As measured, Ta3AlC2 (P63/mmc) has a volume of 13.32 Å³/atom (293 K, diffraction) and a density of 12.2 g/cm³ (theoretical density from lattice parameters). With r²SCAN, we obtain for Ta3AlC2 [P63/mmc, no. 194] a zero point swelling of 0.48 % of volume, a volume at 300 K of 13.31 Å³/atom, a density at 300 K of 12.35 g/cm³, a static bulk modulus of 236 GPa, a bulk modulus at 0 K of 232 GPa and a bulk modulus at 300 K of 229 GPa.